Computed values

PET-OMAD-S (machine-learned potential) gives CdMgSSe (P3m1) a third-law entropy at 298.15 K of 141.92 J/(mol K).

a learned potential, quasi-harmonic to first order, at constant pressure, on a structure that the potential relaxed and DFT didn't predicts that Zr5CuBi3 (P63/mcm) has a heat capacity at constant pressure at 300 K by a learned potential of 219.6 J/(mol K).

r2SCAN+D4, harmonic predicts that 1T-ZrTe2 has a r2SCAN vibrational entropy at 298 K of 127.5 J/(mol K), a r2SCAN frequency of the softest cell-doubling mode (imaginary shown as negative) of 22 cm⁻¹, a band-edge frequency ratio f_upper/f_lower of the first phononic bandgap calculated with r2SCAN (1 if no gap exists) of 1, a highest zone-centre mode frequency from r²SCAN, neglecting LO–TO splitting of 213 cm⁻¹, a frequency of the lowest-lying optic mode at the Brillouin-zone centre (r²SCAN, imaginary taken as negative) of 103 cm⁻¹ and a r2SCAN phonon frequency averaged over all modes of 112 cm⁻¹. As measured, it has a standard entropy of 124.2 J/(mol K) (298.15 K, low-temperature calorimetry).

PET-OMAD-S (machine-learned potential) predicts that cubic antiperovskite Ca3NSb has an αV/3 (300 K) of 12.71 ppm/°C, a mean Gruneisen parameter ⟨γ⟩ (300 K) of 1.346, an isobaric heat capacity Cp at T = 300 K of 114.90 J/(mol K) and a third-law entropy at 298.15 K of 151.60 J/(mol K).

PET-OMAD-S (machine-learned potential) predicts that Mg4Ag4BiSb3 (P-43m) has an αV/3 (300 K) of 20.24 ppm/°C, a mean Gruneisen parameter ⟨γ⟩ (300 K) of 2.095, an isobaric heat capacity Cp at T = 300 K of 300.1 J/(mol K) and a third-law entropy at 298.15 K of 496.7 J/(mol K).

PET-OMAD-S (machine-learned potential) predicts that Pb (Fm-3m) has an αV/3 (300 K) of 31.66 ppm/°C, a mean Gruneisen parameter ⟨γ⟩ (300 K) of 2.692, an isobaric heat capacity Cp at T = 300 K of 26.75 J/(mol K) and a third-law entropy at 298.15 K of 65.16 J/(mol K). Experiment gives it a linear thermal expansion coefficient of 29 10⁻⁶/K (typical value), a Grüneisen parameter of 2.77 (293 K), a heat capacity of 26.4 J/(mol K) (298.15 K, evaluated compilation) and a standard entropy of 64.785 J/(mol K) (single crystal, 298.15 K).

a learned potential, harmonic, on a structure that the potential relaxed and DFT didn't gives CsRb2SiF7 (P4/mbm) (element: Rb) an ω_upper/ω_lower of the lowest phonon gap (MLIP, 1 if none) of 1.13, a ZPE (MLIP) of 51.7 meV per atom, a vibrational entropy at 298 K from a machine-learning potential of 328 J/(mol K), a Rb phonon band center (MLIP) of 87 cm⁻¹ and a 1D u_rms (Rb, 298 K, ML potential) of 0.129 Å.

PBEsol predicts that OsO2 (P42/mnm) has a lowest zone-centre optic mode frequency (negative when imaginary) of 153.5 cm⁻¹, an αV/3 (300 K) of 2.388 ppm/°C, a mean Gruneisen parameter ⟨γ⟩ (300 K) of 0.770, an isobaric heat capacity Cp at T = 300 K of 54.60 J/(mol K) and a third-law entropy at 298.15 K of 52.08 J/(mol K). In the lab, it shows a linear thermal expansion coefficient of 0 10⁻⁶/K (rutile, along c, 298 K), a heat capacity of 57.09 J/(mol K) (tetragonal, 298 K) and a standard entropy of 12.4 cal/(mol K) (298 K).

r2SCAN, quasi-harmonic to first order, at constant pressure, with the electrons' part, if any gives AuCu3-type ThSn3 a heat capacity at constant pressure at 300 K (r2SCAN) of 104.0 J/(mol K).

PBEsol predicts that GaBP2 (R3m) has a lowest zone-centre optic mode frequency (negative when imaginary) of 122.7 cm⁻¹, an αV/3 (300 K) of 4.873 ppm/°C, an α⊥c(300 K) of 5.464 ppm/°C, a c-axis coefficient of thermal expansion (CTE) at 300 K of 3.691 ppm/°C, a mean Gruneisen parameter ⟨γ⟩ (300 K) of 0.791 and an isobaric heat capacity Cp at T = 300 K of 77.16 J/(mol K).

a learned potential, harmonic, on a structure that the potential relaxed and DFT didn't predicts that LiWO4H (P21/c) has an ω_upper/ω_lower of the lowest phonon gap (MLIP, 1 if none) of 1.17, a ZPE (MLIP) of 108.8 meV per atom and a vibrational entropy at 298 K from a machine-learning potential of 119.7 J/(mol K).

PET-OMAD-S (machine-learned potential) gives ZnHgS2 (P-4m2) an αV/3 (300 K) of 5.655 ppm/°C, a mean Gruneisen parameter ⟨γ⟩ (300 K) of 0.658, an isobaric heat capacity Cp at T = 300 K of 92.48 J/(mol K) and a third-law entropy at 298.15 K of 145.24 J/(mol K).

PBEsol, quasi-harmonic to first order, at constant pressure predicts that ScPtGe (Pnma) has a PBEsol specific heat at constant pressure at 300 K of 72.6 J/(mol K).

PET-OMAD-S (machine-learned potential) predicts that SrCaF4 (P4/mmm) has an αV/3 (300 K) of 19.21 ppm/°C, a mean Gruneisen parameter ⟨γ⟩ (300 K) of 1.755, an isobaric heat capacity Cp at T = 300 K of 138.30 J/(mol K) and a third-law entropy at 298.15 K of 153.36 J/(mol K).

PET-OMAD-S (machine-learned potential) predicts that RbAuTe (P63/mmc) has a third-law entropy at 298.15 K of 158.40 J/(mol K).

PBEsol predicts that marcasite-type OsAs2 has a lowest zone-centre optic mode frequency (negative when imaginary) of 129.6 cm⁻¹, an αV/3 (300 K) of 5.713 ppm/°C, a mean Gruneisen parameter ⟨γ⟩ (300 K) of 1.391, an isobaric heat capacity Cp at T = 300 K of 69.36 J/(mol K) and a third-law entropy at 298.15 K of 85.53 J/(mol K).